Calculated properties

Calculations on W substituting for Sc in 2H-ScCuO2 (P63/mmc) (1 in 8) with r2SCAN meta-GGA yield a cell length a of 3.220 Å, a unit-cell edge length c of 11.43 Å, an average distance from the dopant site to its 6 nearest neighbors of 2.133 Å and a per-atom volume change ΔV/V_0 of -0.019 %.
With GGA-PBEsol, we obtain for Ti3Co4Ni2Al3 (P4mm) a cell length a of 2.870 Å and a unit-cell edge length c of 17.67 Å.
With GGA-PBEsol, we obtain for Co2FeGa (Fm-3m) (at 4.5 GPa) a cell length a of 5.623 Å, a ρ_calc of 9.095 g/cm3, a mean nearest-neighbour distance of 2.435 Å, a smallest first-neighbour distance of iron of 2.435 Å, a longest Fe–X distance (X = first-shell neighbor) of 2.435 Å and a volume change of -1.946 %. Experimentally, Co2FeGa (Fm-3m) at ambient pressure has a = 5.737 Å.
Calculations on In3GaAs3Sb (Pm) (-0.75% uniaxial strain along [001]) with r2SCAN meta-GGA yield a cell length a of 7.491 Å, a unit cell dimension b of 4.328 Å, a unit-cell edge length c of 7.459 Å, a ρ_calc of 5.528 g/cm3, a mean nearest-neighbour distance of 2.585 Å and a smallest first-neighbour distance of antimony of 2.633 Å.
With HSE06 hybrid DFT, we obtain for rhombohedral KNbO3 a cell length a of 5.666 Å, a unit-cell edge length c of 6.972 Å, a ρ_calc of 4.625 g/cm3 and a mean nearest-neighbour (NN) distance of niobium for a coordination number of 6 of 2.013 Å. Experimentally, KNbO3 (Amm2) has a density of 4.59 g/cm³ (298 K).
Calculations on a Ni dopant on a Cu site (3-fold site) in Cu3O4Ti (Cm) (on 1 of 9 sublattice sites) with r2SCAN meta-GGA yield a cell length a of 11.69 Å, a unit cell dimension b of 2.973 Å, a unit-cell edge length c of 7.209 Å, an average distance from the dopant site to its 3 nearest neighbors of 1.862 Å and a per-atom volume change ΔV/V_0 of -1.025 %.
Calculations on GaAl3P3Sb (Cm) (at 4 GPa) with HSE06 hybrid DFT yield a cell length a of 14.58 Å, a unit cell dimension b of 3.922 Å, a unit-cell edge length c of 6.780 Å, a ρ_calc of 3.533 g/cm3, a mean nearest-neighbour distance of 2.373 Å and a smallest first-neighbour distance of gallium of 2.389 Å.
Calculations on Al2Ga3P4Sb (R3m) with r2SCAN meta-GGA yield a cell length a of 3.957 Å, a unit-cell edge length c of 48.55 Å, a ρ_calc of 3.850 g/cm3 and a mean nearest-neighbour distance of 2.387 Å.
With r2SCAN meta-GGA, we obtain for SSb3Sc5 (P6_3/mcm) a cell length a of 8.471 Å, a unit-cell edge length c of 6.195 Å, a ρ_calc of 5.367 g/cm3 and a mean nearest-neighbour distance of 2.820 Å.
Calculations on CuMoNb2 (P4/mmm) with r2SCAN meta-GGA yield a cell length a of 3.257 Å, a unit-cell edge length c of 5.986 Å, a ρ_calc of 9.027 g/cm3 and a mean nearest-neighbour distance of 2.743 Å.
Calculations on Ge3Se2TeY6 (C2/m) with r2SCAN meta-GGA yield a cell length a of 18.31 Å, a unit cell dimension b of 4.175 Å and a unit-cell edge length c of 8.421 Å.
Calculations on a Zn dopant on a Cd site in CdF7TlZr (Cmcm) (on 1 of 4 sublattice sites) with HSE06 hybrid DFT yield a cell length a of 6.790 Å, a unit cell dimension b of 11.26 Å, a unit-cell edge length c of 8.433 Å, an average distance from the dopant site to its 7 nearest neighbors of 2.220 Å and a per-atom volume change ΔV/V_0 of -2.223 %.
Calculations on Co3CrV4 (P4/mmm) (ε_biax = -2% in the (001) plane) with GGA-PBEsol yield a cell length a of 2.809 Å, a unit-cell edge length c of 11.65 Å, a ρ_calc of 7.816 g/cm3, a mean nearest-neighbour distance of 2.457 Å, a smallest first-neighbour distance of vanadium of 2.434 Å and a longest V–X distance (X = first-shell neighbor) of 2.950 Å.
With r2SCAN+D4, we obtain for Bi2ZnB2O7 (Pba2) a cell length a of 10.798 Å, a unit cell dimension b of 10.954 Å and a unit-cell edge length c of 4.896 Å. When it is measured, a = 10.823, b = 11.016, c = 4.884 Å (293 K, diffraction, on the paper's own axes).
With r2SCAN meta-GGA, we obtain for a Hf dopant on a Sc site in rock salt NSc (Fm-3m) (with 6.25% hafnium) a cell length a of 4.508 Å, an average distance from the dopant site to its 6 nearest neighbors of 2.217 Å and a per-atom volume change ΔV/V_0 of -0.144 %.
With HSE06 hybrid DFT, we obtain for BaRuTeO6 (P312) a cell length a of 5.251 Å, a unit-cell edge length c of 5.764 Å, a ρ_calc of 5.575 g/cm3, a mean nearest-neighbour distance of 2.025 Å and a mean nearest-neighbour (NN) distance of barium for a coordination number of 6 of 2.708 Å.
With r2SCAN meta-GGA, we obtain for Al2Cu (Pmmm) (remark: doubtful) a cell length a of 2.657 Å, a unit cell dimension b of 3.628 Å, a unit-cell edge length c of 8.871 Å and a mean nearest-neighbour distance of 2.644 Å.
Calculations on C7H7BrN2S (P-1) (at 2 GPa) with HSE06+D3 yield a cell length a of 5.083 Å, a unit cell dimension b of 8.371 Å, a unit-cell edge length c of 9.154 Å, a ρ_calc of 2.020 g/cm3, a mean nearest-neighbour distance of 1.188 Å and a smallest first-neighbour distance of bromine of 1.881 Å. As measured, C7H7BrN2S (P-1) has a = 5.531, b = 8.532, c = 9.425 Å (single crystal, 100 K, single-crystal X-ray diffraction, on the paper's own axes).
Calculations on beta-GaS with GGA-PBE yield a cell length a of 3.631 Å and a unit-cell edge length c of 17.609 Å. In experiments on GaS (P63/mmc), a = 3.587, c = 15.504 Å (2H hexagonal (beta), X-ray diffraction).
Calculations on seligmannite (AsCuPbS3) with optB86b-vdW yield a cell length a of 7.665 Å, a unit cell dimension b of 8.061 Å and a unit-cell edge length c of 8.708 Å. As measured, it has a = 7.634 Å (X-ray back-reflection, on the paper's own axes).
With HSE06+D3, we obtain for rhodochrosite (CMnO3) (remark: D3 may have made this false) a cell length a of 4.754 Å and a unit-cell edge length c of 15.512 Å. As measured, CMnO3 (R-3c) has a = 4.768, c = 15.635 Å (rhodochrosite, single crystal, X-ray diffraction).
With r2SCAN meta-GGA, we obtain for Cd3Ru2Y (P6/mmm) (at 10 GPa) a cell length a of 5.313 Å, a unit-cell edge length c of 4.535 Å, a ρ_calc of 9.412 g/cm3, a mean nearest-neighbour distance of 2.752 Å, a smallest first-neighbour distance of yttrium of 3.067 Å and a longest Y–X distance (X = first-shell neighbor) of 3.067 Å.
With rVV10, we obtain for CePt (Cmcm) a cell length a of 3.903 Å, a unit cell dimension b of 11.243 Å and a unit-cell edge length c of 4.488 Å. As measured, CePt (Cmcm) has a = 3.884, b = 10.845, c = 4.516 Å (diffraction, on the paper's own axes).
With r2SCAN meta-GGA, we obtain for Lu substituting for Yb in YbIr2 (Fd-3m) (1 in 8) a cell length a of 7.475 Å, an average distance from the dopant site to its 16 nearest neighbors of 3.106 Å and a per-atom volume change ΔV/V_0 of 0.171 %.